Computed values

zinc blende GaAs in F-43m, migration of the ruthenium interstitial, net charge 0, unpaired electrons: 2
functional: r²SCAN
remark: The search reached its limit of time before it had tried every likely hop, so a lower path is likelier than usual
energy barrier for three-dimensional migration: 0.88 eV

Fe4PrSb12 in Im-3
functional: r²SCAN
highest spin magnetic moment μ_spin in any atom-centred sphere with 4f moments left out: 1.23 Bohr magnetons
ΔE (lowest non-altermagnetic order minus lowest altermagnetic order): -17 meV per magnetic atom

Pb6B10O21 in P-1, fluorine replacing oxygen (F_O), 2i position, fractional coordinates 0.45, 0.78, 0.47
functional: r2SCAN with HSE06 band edges
zero-phonon energy for hole capture at a centre of charge 0: 3.12 eV
Franck–Condon shift for hole capture at charge 0: 1.24 eV
mean phonon energy of the q → q + 1 hole-capture transition with q = 0: 45 meV
classical activation energy for non-radiative capture of a hole by the defect with charge 0: 0.72 eV
PL peak position for radiative hole capture by the 0 charge state: 1.89 eV
emission FWHM at 300 K for hole capture in charge state 0: 0.66 eV

Al7Cu in Fmmm
functional: PBEsol
electronic density of states near the Fermi level (within about 0.2 eV): 0.348 states/eV per atom

Ti6CN2 in P42/mnm, Cu at infinite dilution
functional: r²SCAN
ΔH_sol(Cu): 2.51 eV
enthalpy of solution of Cu at saturation: 2.86 eV
relaxation volume of the Cu solute: 12.4 Å^3
enthalpy of solution at saturation relative to that from the pure element: 0.35 eV

Pt5V in P4/mmm
functional: MACE-MPA-0 (machine-learned potential)
heat of formation: -0.26 eV/atom

CrGaTeO6 in P42nm
functional: HSE06
theoretical minimum direct band gap: 3.74 eV
theoretical band gap including spin-orbit coupling: 3.58 eV

bilayer with gallium selenide on top of Mo0.5W0.5Se2
functional: r2SCAN+rVV10
areal binding energy: 14.53 meV Å⁻²
separation between the two sheets: 3.524 Å
interface dipole Δ: -0.036 eV

NbMnS5 in P21/m
functional: r2SCAN+rVV10
ρλ product along the least favorable axis: 438 ×10⁻¹⁶ Ω m²

RhFeSr3O6 in R-3c
functional: r2SCAN+U
band gap pressure coefficient: 7.3 meV/GPa
theoretical volume deformation potential of the band gap a_V: -0.92 eV
theoretical dE_g^dir/d ln V: -0.92 eV
fractional change in magnetic moment per fractional change in volume: 0.01
modulus of hydrostatic compression: 127 GPa

Sr2Si5N8 in Pmn21
functional: r2SCAN+rVV10
incompressibility: 171 GPa

AgYSr2Se4 in P2/m
functional: HLE16
theoretical bandgap: 1.68 eV

hexagonal Li2O2
functional: PBE0
theoretical minimum direct band gap: 5.46 eV
ρ_calc: 2.38 g/cm^3
decomposition energy (negative if stable): -5 meV atom⁻¹
expt.: optical gap = 3.0 eV (powder, 295 K, UV/Vis diffuse reflectance), density = 2.3 g/cm³

AlCdAgTe3 in Cm, magnesium replacing aluminum (Mg_Al), in the growth regime where the defect forms most readily
functional: r2SCAN+rVV10 with HSE06 band edges
remark: further charges may be stable
E_f(q = +1, E_F = E_VBM): 1.31 eV
E_f(q = 0, E_F = E_VBM): 0.49 eV
E_f(q = -1, E_F = E_VBM): 0.58 eV

Mn2CsBr6 in C2/m
functional: r2SCAN+U+rVV10
theoretical minimum direct band gap: 0.21 eV

ZnMgSe2 in P3m1, zinc-on-selenium antisite (Zn_Se), Wyckoff site 1a, (x, y, z) = (0, 0, 0.62), atomic chemical potentials minimizing the defect formation energy
functional: r2SCAN+rVV10 with HSE06 band edges
remark: further charges may be stable
formation energy with the Fermi level at midgap: 2.57 eV

Ni5Co4Cu3 in Pmm2, at p = 20 GPa
functional: PBEsol
theoretical bandgap: 0.00 eV

C12H16CdK2N12O16 in C2/m
functional: r2SCAN+rVV10
energy above the convex hull: 0.0 meV atom⁻¹
cohesion energy: 4.89 eV/atom
ρ_calc: 2.26 g/cm^3

Sn2Pd8Se in C2/m
functional: r²SCAN
heat of formation: -0.38 eV/atom

Ru2Am5O12 in C2/m
functional: r²SCAN
total magnetic moment per atom: 1.32 μB per atom

Sn5Y in Pmmn
functional: r²SCAN
yttrium electric field gradient (V_zz): 1.99 ×10²¹ V/m²
(V_xx − V_yy)/V_zz at the Y site: 0.99

MgVO3 in Cmcm
functional: PBEsol
VRH shear modulus G: 34.61 GPa
E_Hill: 94.40 GPa
maximum atom-resolved spin moment: 0.754 Bohr magnetons
Poisson's ratio (Hill): 0.364

Ca2TeS in R-3m
functional: r2SCAN+rVV10
sulfur electric field gradient (V_zz): -1.68 ×10²¹ V/m²
(V_xx − V_yy)/V_zz at the S site: 0.00
absolute value of the nuclear quadrupole coupling constant of sulfur: 2.81 MHz
highest-frequency S NQR line: 1.41 MHz

PrNaO2 in I41/amd
functional: HSE06
remark: 4f levels left out
theoretical bandgap: 4.74 eV